Computed values

Within r²SCAN with independent particles and HSE06's gap, where absorption reaches 1 per μm, Ag$_2$GeS$_3$ (Cmc2$_1$) (at the r²SCAN equilibrium geometry) (remark: by direct transitions alone, 0.19 eV above the indirect gap) is found to have a calculated optical band gap energy of 1.82 eV. Experimentally, it has a band gap of 2.04 eV (powder, UV-vis diffuse reflectance).
Within r2SCAN meta-GGA, Rh$_6$Ge$_2$Si (P-62m) is found to have a ΔE$_f$ of -0.49 eV per atom.